DFT results

As measured, Hf (P63/mmc) has a volume of 22.38 Å³/atom (diffraction). r2SCAN gives hafnium (Hf) in Fmm2 an average volume per atom of 22.4 A^3/atom. MS-PBEl gives Nb2TaAu2 in I4/mmm (on the lattice of Nb2VAu2) a N(E) within ~0.2 eV of EF of 0.634 states/eV per atom. r2SCAN gives Sn4Al2Ca3 in C2/m a C11 of 55.2 GPa, a C12 of 44.4 GPa, a C13 of 22.4 GPa, a C22 of 91.6 GPa, a C23 of 22.1 GPa and a C33 of 84.1 GPa. r2SCAN+rVV10 with HSE06 band edges predicts that a tetragonal Sr4P2O (101)/cubic Li2Te (111) junction has a valence band offset of Sr4P2O with respect to Li2Te of 1.52 eV and a conduction band offset of Sr4P2O with respect to Li2Te of 0.510 eV. r2SCAN gives lanthanum metaborate (LaB3O6) in C2/c a dE_g/dP of 63.6 meV/GPa, a calculated slope of Eg versus the natural logarithm of volume of -7.55 eV and a bulk modulus (K) of 119 GPa. r2SCAN gives ZnCa3Ge5O14 in P321 a percentage change in lattice constant a for a volume change of 1% of 0.41 and a percentage change in lattice constant c for a volume change of 1% of 0.17. r2SCAN gives Ag17Ca2 in R-3m a visible light transmission (VLT) through a 10 nm film of 53 %, a hyperbolic bandwidth of 0.00 eV and an average imaginary part of the interband relative permittivity (800–2500 nm) of 31. r2SCAN predicts that GaIr2Ni5 in Fmmm has a magnetic moment per atom of 0.54 μB per atom. r2SCAN predicts that BaFe2Al9 in P6/mmm has an average volume per atom of 18.1 A^3/atom. r2SCAN+rVV10 predicts that monoclinic Pt6Si5 (001) on a monoclinic LaVO4 (010) substrate (remark: this method failed a lab check: work of separation) has a work of separation of 0.98 J/m2. r2SCAN+U+rVV10 gives KPbMnBr5 in C2/c an average volume per atom of 35.6 A^3/atom. r2SCAN+rVV10 predicts that Fr4HgAs2 in R-3m has an average volume per atom of 48.2 A^3/atom. r2SCAN+rVV10 gives Rb2MgAt4 in I4/mmm an ab-plane hole mass of 1.6 m0 and a mh* (∥ c) of 1.2 m0. r2SCAN gives U2AsPS2 in P4/nmm (1 + 1 superlattice) a N(E) within ~0.4 eV of EF of 0.825 states/eV per atom, a degree of spin polarisation around EF of 76.93 % and a maximum spin magnetic moment on a single atom of 2.484 μ_B. r2SCAN with HSE06 band edges gives a titanium atom occupying an aluminum lattice site (Ti_Al) in hexagonal barium aluminate in P63 (6c site (0.15, 0.33, 0.7)) a (+1/0) CTL above the VBM of 4.91 eV, a (+1/0) CTL below the CBM of 0.89 eV, a (0/-1) CTL above the VBM of 5.79 eV and a (0/-1) CTL below the CBM of 0.01 eV. r2SCAN gives CaOCl in C2/m an average volume per atom of 20.3 A^3/atom. r2SCAN predicts that YbSr4F10 in I4/mmm has a N(EF) with SOC of 0.53 per eV per atom. r2SCAN gives Al2ReMoSi2 in P4mm a calculated density of 7.83 g/cm^3, an energy relative to competing phases of 51 meV atom⁻¹, a cohesive energy Ec of 5.37 eV per atom and a density of states at the Fermi energy of 0.47 per eV per atom. r2SCAN+rVV10 gives the (010) facet of Sr3As4 in Fdd2 (SrAs-terminated, with SrAs2 beneath) an E_surf of 0.68 J/m2. r2SCAN gives Ta5Ti in Cmmm a ΔEf of 0.04 eV per atom. r2SCAN predicts that InIr2Ca2 in Immm has a C11 of 169 GPa, a C12 of 99.1 GPa, a C13 of 53.0 GPa, a C22 of 187 GPa, a C23 of 41.6 GPa and a C33 of 114 GPa. r2SCAN gives La2ZnTi3O10 in I-4m2 (remark: signs depend on the cell's orientation) a d15 coefficient of 0.2 pC/N and a d31 coefficient of -0.2 pC/N. TASK gives Ba3O2Se in P-3m1 (in the Ba3O2S lattice) a calculated energy band gap of 2.85 eV. HSE06 predicts that NiCuAgF6 in P-31c has a calculated Eg (direct) of 1.18 eV.